Simulation summary

crystal	space group	case	theory	V/N [Å³ per atom]	experiment
Pu₂RhN₂	I4/mmm	-	r²SCAN	15	-
RaSeS₂	P4̄2₁m	-	r2SCAN+rVV10	27	-
Sb₄Se₃	R3̄m	-	HSE06+D3(BJ)	26	-
MoK₂OCl₅	I4mm	[100] axis strained uniaxially by -1%	GGA-PBEsol	25	unstrained MoK2OCl5 (Pnma): volume 25.21 Å³/atom (diffraction)
NbHfSe₃Te	Pm	-	r2SCAN+rVV10	25	-
BaAuAl2Ge	I4mm	-	r²SCAN	22	-
BaFe4O7	C2/c	-	r2SCAN+U	16	BaFe4O7 (P63/m): volume 13.27 Å³/atom (diffraction)
YLa₂C₃O₉F₃	Amm2	-	r2SCAN-L	12	-
PbSi₃Ge₈	P1	-	GGA-PBEsol	23	-
NiMnZrSi₂	I4̄m2	-	r²SCAN	14	-
BaSr₄S₅	I4/mmm	-	r²SCAN	29	-
Na3VB6O13	P212121	-	LDA	10	volume 10.77 Å³/atom (273 K, diffraction)